Computed values

- gallium-doped germanium grown at 450 °C with a dopant concentration of 10^20.45 cm⁻³: VASP (PBEsol with hybrid band edges) log10 of the holes per cm³ 20.45, acceptor level 0.00817 eV
- ThAuAl [F4̄3m]: r²SCAN energy of formation -0.6 eV/atom
- half-Heusler LiCdP [F4̄3m]: GGA-PBEsol (remark: doubtful) mean lattice thermal conductivity at 300 K 6.827 W/(m K), mean lattice thermal conductivity at 300 K with a single isotope of each element 7.111 W/(m K)
- SmRh₆InB₂ [Fm3̄m]: r²SCAN volume 14 Å³/atom
- YHg [Pm3̄m]: DFT-LDA energy of formation -0.7 eV/atom
- HInO₂ [Pmn2₁]: HSE06@PBE calculated smallest direct gap 3.576 eV; vs observed: optical gap = 3.7 eV (at an unstated temperature, by diffuse reflectance, on a powder)
- Li₂HgO₂ [I4/mmm]: r²SCAN density 5.86 g/cm³, energy above competing phases -128 meV/atom, cohesive energy 3.34 eV/atom
- V₂CP MAX phase: r²SCAN net moment 0.0 μB/atom
- IrRh₃ [Pm3̄m]: GGA-PBEsol volume 14 Å³/atom
- PbHgSe₂ [R3m], sheet, 3L: DFT-LDA cleavage energy 0.2 J/m2
- Th₂Mo₂C₃ [C2/m]: PET-OMat, quasi-harmonic to first order, on a structure that the potential relaxed and DFT didn't mean linear thermal expansion at 300 K by a learned potential 5.3 10⁻⁶/K, mean linear thermal expansion from 300 to 1000 K by a learned potential 6.2 10⁻⁶/K, mean Grüneisen parameter at 300 K by a learned potential 1.22, thermal pressure coefficient at 300 K by a learned potential 2.53 MPa/K
- 2H-SiC [P63mc], -1.6% biaxial strain in the (11-20) plane: r2SCAN+D4 volume 10 Å³/atom; vs observed: unstrained SiC (P63mc): volume = 10.34 Å³/atom (diffraction)